Calculated properties

| formula | space group | system | experimental value | method | remark | result |
|---|---|---|---|---|---|---|
| γ-Ge₃N₄ | - | valence-band holes | - | HSE06 + SOC | - | thermoelectric power at 900 K and a carrier density of 1e+18 cm⁻³ 865 μV/K; thermoelectric power at 900 K and a carrier density of 1e+19 cm⁻³ 667 μV/K; thermoelectric power at 900 K and a carrier density of 1e+20 cm⁻³ 468 μV/K; thermoelectric power at 900 K and a carrier density of 1e+21 cm⁻³ 271 μV/K |
| tetragonal Gd₂RuPt | P4/mmm | - | - | DFT (r2SCAN) | - | Drude plasma frequency 3.51 eV; RMS Fermi velocity 6.59 ×10⁵ m/s; ρ_0λ product 28.2 ×10⁻¹⁶ Ω m²; plasma frequency along the direction where it is lowest 3.01 eV; highest plasma frequency ω_p in any direction 4.35 eV; ρλ product along the best axis 18.8 ×10⁻¹⁶ Ω m² |
| CuMg3O4 | Pm-3m | - | - | hybrid DFT (HSE06) | - | theoretical bandgap 0.66 eV |
| orthorhombic In₃Al₂As₂Sb₃ | Imm2 | - | - | DFT (r2SCAN) | without LO-TO splitting | highest Γ-point phonon frequency 335 cm-1 |
| orthorhombic GaAlS₃ | Cmc2₁ | at 600 kelvin | - | r²SCAN+rVV10 | - | lattice thermal conductivity along the a axis within a single 100 nm grain 4.5 W m-1 K-1; κ_L ∥ b (within one 100 nm grain) 0.52 W m-1 K-1; lattice contribution to the thermal conductivity along c within one grain of size 100 nm 4.0 W m-1 K-1 |
| hexagonal Gd₃WO₆Cl₃ | P6₃/m | at 300 kelvin | - | DFT (r2SCAN) | - | lattice thermal conductivity along the a axis within a single 100 nm grain 1.2 W m-1 K-1; κ_L ∥ b (within one 100 nm grain) 1.2 W m-1 K-1; lattice contribution to the thermal conductivity along c within one grain of size 100 nm 2.9 W m-1 K-1 |
| rhombohedral Ni₂AgIn₄ | R3̄m | - | - | BEEF-vdW | - | mean atomic volume 21.4 Å³ per atom |
| melilite-type Ca₂MgSi₂O₇ | - | - | optical gap = 7.0 eV (roughly, between 10 K and room temperature, from the excitation spectra of Eu²⁺) | G0W0@r²SCAN | - | theoretical QP gap at the G0W0 level 7.72 eV |
| trigonal HgAs₂O₆ | P3̄1m | - | - | DFT (r2SCAN) | - | shortest As–O bond length 1.84 Å; shortest Hg–O bond length 2.38 Å |
| rhombohedral Y₆UO₁₂ | R3̄ | conduction electrons | - | HSE06 + SOC | The electrons are so heavy that they may hop rather than move in bands, which the calculation assumes | thermoelectric power at 900 K and a carrier density of 1e+18 cm⁻³ -764 μV/K; thermoelectric power at 900 K and a carrier density of 1e+19 cm⁻³ -565 μV/K; thermoelectric power at 900 K and a carrier density of 1e+20 cm⁻³ -366 μV/K; thermoelectric power at 900 K and a carrier density of 1e+21 cm⁻³ -156 μV/K |
| C2H9GaN2 | Cc | - | - | r²SCAN+rVV10 | - | elastic constant C46 0.3 GPa |
| rhombohedral KPd₂O₃ | R3̄m | - | - | DFT (r2SCAN) | - | optical dielectric constant 5.67; ionic dielectric constant 2.44; index of refraction 2.38; optical birefringence 0.997; reflectance R (hν < E_g) 0.167; electronic polarizability volume 14.5 Å³ per formula unit |